Simulation summary

Crystal  Space group  Case  measured  Method  Remark  Result
KSb2  Fd-3m  -  -  a learned potential, which relaxed it where DFT didn't  -  volume, as a learned potential alone relaxes it 31.30 Å³ per atom; formation energy, as a learned potential alone relaxes it -0.288 eV per atom; energy above rivals, as a learned potential alone relaxes it 52 meV per atom
TbRh2In  Fm-3m, no. 225  -  -  DFT (r2SCAN)  -  density 11.05 g/cm³; energy above competing phases -50 meV/atom; states at Fermi level 0.24 per eV per atom
Ba2YInTe5  Cmc21, no. 36  -  band gap = 1.36 eV (powder, diffuse reflectance)  r²SCAN+rVV10  -  calculated band gap 1.1 eV
graphite (C)  P63/mmc, no. 194  two-dimensional (2D) nanosheet, 2 ML  -  rev-vdW-DF2  -  cleavage energy 0.4 J/m2
Ca5O(O2)4  R-3m  -  -  hybrid DFT (HSE06)  -  volume 14 Å³/atom
KAgSe  P4/nmm, no. 129  -  -  hybrid DFT (HSE06)  -  calculated least direct gap 1.43 eV
OsGa2Sn  P42/mnm, no. 136  -  -  DFT (PBEsol)  -  spin polarisation of the current, negative for the minority spin 0.0 %
Tl2SiSe3  P-1  -  -  r²SCAN+rVV10  -  formation energy -0.5 eV/atom
LiZnPS4  I-4, no. 82  -  -  DFT (r2SCAN)  -  bulk modulus 34 GPa
C15 MgZn2  Fd-3m  -  MgZn2 (η', distorted Ni2In (B8_2) type, P21/m): density = 4.34 g/cm³ (density from lattice constants, precipitate in Al-Zn-Mg alloy, electron diffraction)  DFT (r2SCAN)  -  density 5.34 g/cm³; energy above competing phases 10 meV/atom; cohesive energy 1.71 eV/atom; states at Fermi level 0.18 per eV per atom
Sr2GaTaO6  R-3  -  -  DFT (r2SCAN)  -  density 7.07 g/cm³; energy above competing phases -35 meV/atom; cohesive energy 6.19 eV/atom
KCaZrTaO6  F-43m  -  -  DFT (PBEsol)  -  density 5.593 g/cm³; mean distance to the nearest neighbour 2.165 Å; lattice constant a 8.099 Å; mean distance from the Ta site to its 6 nearest neighbours 1.979 Å
NaIn4Pb3  P-6m2, no. 187  -  -  DFT (PBEsol)  -  logarithmic mean energy of the phonons that couple 5.0 meV; London penetration depth without defects 46 nm; coherence length without defects 97 nm; spread of the superconducting gap over the Fermi surface 19 %; product of λ and the phonons' mean square energy 53 meV²
RbKNb2O6  P4mm  -  -  DFT (r2SCAN)  -  density 5.03 g/cm³; energy above competing phases 17 meV/atom; cohesive energy 5.89 eV/atom
ZnO  F-43m, no. 216  6 GPa  ZnO (P63mc) at ambient pressure: hole mass = 0.59 m_e (overall value)  DFT (PBE)  -  hole mass (harmonic mean over directions) 0.402 m_e
Ti2PtAl  P4/mmm  -  -  DFT (PBEsol)  -  lowest optical phonon at the zone centre (negative if imaginary) 129.6 cm⁻¹
Ac2PbTe  R-3m, no. 166  -  -  DFT (r2SCAN)  -  volume 40 Å³/atom
SrAl4  I4/mmm, no. 139  -  density = 2.948 g/cm³ (X-ray density), a = 4.489, c = 11.276 Å (single crystal, 293 K, single-crystal X-ray diffraction)  DFT (r2SCAN)  -  density 2.934 g/cm³; mean distance to the nearest neighbour 2.798 Å; lattice constant a 4.440 Å; lattice constant c 11.23 Å; mean distance from the Al site to its first shell of neighbours 2.672 Å
LiMgGaAs2  Fdd2, no. 43  -  -  r²SCAN+rVV10  -  density 3.99 g/cm³; energy above competing phases 79 meV/atom; cohesive energy 3.15 eV/atom
ordered W0.5Mo0.5SeTe  Pmn21, no. 31  two-dimensional (2D) nanosheet, number of layers: 1  -  PET-MAD-S 1.6+D3(BJ) (machine-learned potential)  -  cleavage energy 0.5 J/m2
Sn4OSe3  Pmn21  -  -  r²SCAN+rVV10  -  density-of-states mass of the electrons 0.80 mₑ; electron mass in the lightest direction 0.56 mₑ; electron mass in the heaviest direction 2.85 mₑ; electrons' distance to the next band at their edge 0.85 eV; density-of-states mass of the holes 0.50 mₑ; hole mass in the lightest direction 0.09 mₑ
CrB-type CaSi  Cmcm  +1.6% biaxial strain in the (001) plane  -  DFT (PBEsol)  -  density of states within about 0.2 eV of the Fermi level 0.474 states/eV per atom; mean Fermi velocity 3.738 10⁵ m/s; Drude plasma energy (mean over directions) 3.029 eV; resistivity times mean free path, ρλ (mean over directions) 24.25 10⁻¹⁶ Ω m²; energy relative to the unstrained cell 4.247 meV/atom; mean in-plane stress, positive in tension 1.804 GPa
K2NiTe2  Immm, no. 71  -  -  r²SCAN+rVV10  -  formation energy -0.8 eV/atom
NiFe2S6  Pnnm, no. 58  -  -  r²SCAN+rVV10  -  density 4.78 g/cm³; cohesive energy 4.19 eV/atom
α-Li2O  -  -  highest zone-centre phonon = 520 cm⁻¹ (antifluorite, powder, Raman spectroscopy)  WC  without LO-TO splitting  highest zone-center phonon frequency 538 cm-1
rock-salt KH  -  -  bulk modulus = 15.6 GPa (powder, high-pressure X-ray diffraction)  DFT (PBEsol)  -  bulk modulus 15 GPa
Rb2CuMoF6  Fm-3m  -  -  DFT (PBE)  -  net magnetic moment 0.0 μB/atom
Nd2BeTiO6  R-3, no. 148  (10-14) surface  -  DFT (r2SCAN)  -  surface energy 1.1 J/m2
Sb2S3  Fdd2, no. 43  gap: G0W0  -  the Bethe-Salpeter equation (on r²SCAN's bands)  -  binding energy of the lowest singlet exciton by the Bethe-Salpeter equation 0.307 eV; separation of the first bright exciton from the lowest singlet 119 meV; separation of the lowest singlet from the first that isn't dark 0.000 meV; total oscillator strength of the first bright exciton 0.18 per nm³; best-polarised oscillator strength of the first bright exciton 0.5 per nm³
SrSn2As2  P63mc, no. 186  -  -  r²SCAN+rVV10  -  calculated band gap 0.1 eV
MgMoO4  Cmcm, no. 63  -  -  DFT (r2SCAN)  -  electronic permittivity 3.23; lowest optical vibration at Γ 113 cm⁻¹; highest vibration at Γ, with the longitudinal shift 1010 cm⁻¹
D022 TaGa3  -  under biaxial strain of +2.4% in the (001) plane, other dimensions fixed  -  DFT (r2SCAN)  -  density of states within about 0.2 eV of the Fermi level 0.187 states/eV per atom; Drude plasma energy (mean over directions) 2.475 eV; Drude plasma energy (in the basal plane) 2.552 eV; Drude plasma energy (along c) 2.316 eV; resistivity times mean free path, ρλ (mean over directions) 42.45 10⁻¹⁶ Ω m²; resistivity times mean free path, ρλ (in the basal plane) 44.64 10⁻¹⁶ Ω m²